Simulation summary

Task: estimate the hybrid DFT (HSE06) result for Ag₃MoI₂Cl₆ in C2/m, no. 12.
Answer: computed band gap 0.0 eV

Q: What does hybrid DFT (HSE06) give for C7H3Br2N in C2/m?
A: The computed band gap is 4.1 eV.

Task: estimate the r2SCAN+U result for ZnFe₃(P₂O₇)₂ in P2₁/c, no. 14.
Answer: computed band gap 2.6 eV

Q: What does r2SCAN+rVV10 give for Ba₂GaSbS₅ in Cmc2₁, no. 36?
A: The computed band gap is 1.5 eV.

Q: What does hybrid DFT (HSE06) give for NiReF₆ in P1̄, no. 2?
A: The computed band gap is 3.9 eV.

Q: What does hybrid DFT (HSE06) give for RbInSe in Cmcm, no. 63?
A: The computed band gap is 0.4 eV.

Q: What does hybrid DFT (HSE06) give for YWN₃ in Pmc2₁, no. 26?
A: The computed band gap is 2.5 eV.

Q: What does hybrid DFT (HSE06) give for Sc4Ag2HgAl in R-3m?
A: The computed band gap is 0.0 eV.

Q: What does hybrid DFT (HSE06) give for LaPS in Pnma?
A: The computed band gap is 0.0 eV.

Task: estimate the hybrid DFT (HSE06) result for LiAg₃Ru₂O₆ in C2/m, no. 12 (remark: doubtful).
Answer: computed band gap 1.2 eV
In the lab, LiAg3Ru2O6 (C2/m) shows a band gap of 0.1 eV (powder, optical conductivity).

Task: estimate the hybrid DFT (HSE06) result for RbNa2PS4 in P-421c.
Answer: computed band gap 3.6 eV

Q: What does hybrid DFT (HSE06) give for Na₃Al₂As₃ in Cmcm, no. 63?
A: The computed band gap is 2.0 eV.

Q: What does DFT (r2SCAN) give for Ra₃CoN₃ in P6₃/m, no. 176?
A: The computed band gap is 0.0 eV.

Q: What does HSE06+D3(BJ) give for HfSSe in P3m1 (at 8 GPa)?
A: The computed band gap is 0.3 eV.

Q: What does hybrid DFT (HSE06) give for In₂AsN in P4/mmm, no. 123 (under 4 GPa pressure)?
A: The computed band gap is 0.0 eV.

Task: estimate the hybrid DFT (HSE06) result for Sr(PF₆)Cl in R3m, no. 160.
Answer: computed band gap 7.0 eV